Simulation summary

At the DFT (r2SCAN) level, Cu2ZnO3 (P-3m1) shows a V/N of 9.4 Å³/atom.
At the DFT (r2SCAN) level, bismuth vanadium tetraoxide (Cmc21, No. 36) shows a V/N of 12.6 Å³/atom. Experiment gives BiVO4 (Pbcn) a volume of 13.51 Å³/atom (diffraction).
According to DFT (r2SCAN), NiCu6Au (P4/mmm, No. 123) has a V/N of 12.1 Å³/atom.
According to DFT (r2SCAN), V2ZnN (P63/mmc, No. 194) has a V/N of 11.6 Å³/atom.
According to MACE-MPA-0 (machine-learned potential), AgAu5Cu (Imm2, No. 44) has a V/N of 17.3 Å³/atom.
At the DFT (r2SCAN) level, La12Fe6Sn (Im-3) shows a V/N of 28.9 Å³/atom.
At the DFT (PBEsol) level, Cs2CuIrCl6 (Fm-3m, No. 225) shows a V/N of 23.4 Å³/atom.
According to DFT (r2SCAN), LiY4Al3 (Im-3m, No. 229) has a V/N of 23.8 Å³/atom.
At the PET-OMAD-S (machine-learned potential) level, Nb2Ru2CN (Imm2, No. 44) shows a V/N of 12.3 Å³/atom.
According to HSE06+D3, C2ZnN2 (I-42d) (at 12 GPa) has a V/N of 12.6 Å³/atom.
According to r2SCANh, Cd3HgSTe3 (Pm, No. 6) (P = 3 GPa) has a V/N of 30.6 Å³/atom.
At the r2SCAN+rVV10 level, BaPbTeSe (P4/mmm, No. 123) shows a V/N of 35.6 Å³/atom.
According to vdW-DF2, wurtzite indium mononitride (P63mc, No. 186) (uniaxial strain ε = -1.6% along [11-20]) has a V/N of 17.0 Å³/atom. As measured, unstrained InN (P63mc) has a volume of 15.39 Å³/atom (diffraction).
According to DFT (r2SCAN), Ag2AsS3 (Imm2) (-1.5% biaxial strain in the (100) plane) has a V/N of 21.9 Å³/atom.
According to DFT (r2SCAN), Fr2MgH4 (I4/mmm, No. 139) has a V/N of 20.6 Å³/atom.
At the hybrid DFT (HSE06) level, W3S8O (Cmmm, No. 65) (P = 4 GPa) shows a V/N of 24.9 Å³/atom.
According to r2SCAN+rVV10, AsN4S4F5 (P21/m, No. 11) has a V/N of 15.3 Å³/atom.
At the rVV10 level, SnTiS2Se2 (P3m1, No. 156) shows a V/N of 23.5 Å³/atom.
At the r2SCAN+rVV10 level, (SBr3)(AsF6) (P21/c) shows a V/N of 19.1 Å³/atom.
According to DFT (PBEsol), TiNbWAl (P4mm, No. 99) has a V/N of 16.1 Å³/atom.
According to r2SCAN+rVV10, La4AsP2O (Cmcm, No. 63) has a V/N of 26.5 Å³/atom.
According to DFT (r2SCAN), MnPd14Al (P4/mmm, No. 123) has a V/N of 14.8 Å³/atom.
At the DFT (r2SCAN) level, silicon(IV) oxide (P6322, No. 182) shows a V/N of 15.8 Å³/atom. As measured, SiO2 (P3121) has a volume of 12.62 Å³/atom (diffraction).
At the MACE-MPA-0 (machine-learned potential) level, Ag2SnSe3 (Cmc21, No. 36) shows a V/N of 28.8 Å³/atom.
According to PET-OMat-S (machine-learned potential), Hf5CrCo4 (P4/mmm, No. 123) has a V/N of 15.9 Å³/atom.
According to DFT (r2SCAN), CaBiRhO6 (P-31c, No. 163) has a V/N of 13.6 Å³/atom.
According to DFT (r2SCAN), Ca3Pd4Ga2 (C2/m, No. 12) has a V/N of 21.0 Å³/atom.
At the PET-OMat-S (machine-learned potential) level, Zr3Ti5Au2Ag2 (Imm2, No. 44) shows a V/N of 18.9 Å³/atom.
At the DFT (r2SCAN) level, Ca2Cu2Ga (Immm, No. 71) shows a V/N of 20.5 Å³/atom.
At the PET-OMat-S (machine-learned potential) level, TiMo (Pmmn, No. 59) shows a V/N of 16.2 Å³/atom.
According to r2SCAN+rVV10, TiMnAuP (P4/nmm, No. 129) has a V/N of 14.4 Å³/atom.
At the DFT (r2SCAN) level, Sc3HfN4 (Cmmm, No. 65) shows a V/N of 11.4 Å³/atom.